First-principles data

LaTiPt$_2$Zn [#119], +0.75% (100) biaxial strain / r²SCAN / lowest q = 0 optical phonon frequency ν$_{opt}$ (minus sign if imaginary) 75.84 cm^-1
CdCN2 [R-3m], -0.75% uniaxial strain along [11-20] / r²SCAN+rVV10 / atomic volume 13 Å^3/atom; vs expt.: unstrained CdCN2 (R-3m): volume = 13.10 Å³/atom (diffraction)
K$_2$Ca$_2$Si$_2$O$_7$ [#162] / HSE / calculated direct gap E$_g$^dir 6.89 eV
In$_2$SnGeS$_4$ [#10] / r²SCAN / lowest q = 0 optical phonon frequency ν$_{opt}$ (minus sign if imaginary) -44.45 cm^-1
SrMg5Sn3 [Cmcm] / r²SCAN / unscreened plasma frequency 1.19 eV / root mean square (RMS) electron velocity on the Fermi surface 4.22 ×10⁵ m/s / interconnect figure of merit ρλ 151 ×10⁻¹⁶ Ω m² / lowest Drude plasma frequency 0.91 eV / highest plasma frequency ω$_p$ in any direction 1.45 eV / ρ$_{0λ}$ along the best axis 109 ×10⁻¹⁶ Ω m²
SrPt$_2$InSn [#11] / r²SCAN / spectral reflectance R(λ) at 450 nm 54 % / spectral reflectance R(λ) at 550 nm 65 % / spectral reflectance R(λ) at 633 nm 67 % / spectral reflectance R(λ) at 650 nm 67 %
C$_{20}$H$_{10}$La$_2$O$_{18}$ [#2] / r²SCAN+rVV10 / electron effective mass 11.00 m₀
Cs3MnO4 [Imm2] / r²SCAN+U / avg. Bader vol. (Cs) 35.5 Å3 / avg. Bader vol. (Mn) 8.0 Å3 / avg. Bader vol. (O) 18.3 Å3
a-Al–Hf–O (25 at.% Al, 12.5 at.% Hf and 62.5 at.% O), S-on-Al substitution (S$_{\mathrm{Al}}$), mean over sites, Fermi level at the valence band's top, against orthorhombic S8 and fcc Al / r²SCAN (remark: the same calculation in HSE06 failed its lab check; a learned potential made the glass) / ΔH$_f$ of the defect, charge state +3 2.87 eV / ΔH$_f$ of the defect, charge state +2 5.48 eV / ΔH$_f$ of the defect, charge state +1 5.62 eV / ΔH$_f$ of the defect, charge state 0 8.37 eV
Sc3AuGa3Ge2 [P-62m] / r²SCAN+rVV10 / atomic volume 18 Å^3/atom
Hf$_2$Zr$_3$TiN$_6$ [#12] / r²SCAN / mean net atomic charge of Hf from Bader analysis 2.15 e / mean net atomic charge of Zr from Bader analysis 1.93 e / mean net atomic charge of Ti from Bader analysis 1.74 e / mean net atomic charge of N from Bader analysis -1.97 e
MgGeB$_2$O$_6$ [#15], absolute temperature 600 K / r²SCAN / lattice thermal conductivity (κ$_l$) along [100] 7.3 W/m·K / κ$_{ph}$ ∥ b 5.8 W/m·K / κ$_{ph}$ ∥ c 6.8 W/m·K
Zn$_5$Ga$_2$S$_8$ [#119] / PET-OMat-S (machine-learned potential) / atomic volume 21 Å^3/atom
FeNiSb$_6$ [#12], neutral interstitial Sb (Sb$_{\mathrm{i}}$), 32-atom supercell, referenced to the pure elements / SG4 (remark: doubtful: it includes the strain energy of another functional's geometry) / formation enthalpy 0.8 eV
crystalline HfTi on amorphous Al2O3 with 2 O/nm² between them / r²SCAN (remark: a learned potential made the glass) / work function of the metal surface exposed by separating the interface 4.025 eV / ideal work of separation with unrelaxed surfaces 3.280 J/m2
X1-Er$_2$SiO$_5$ / r²SCAN / elastic tensor component C$_{46}$ -24.7 GPa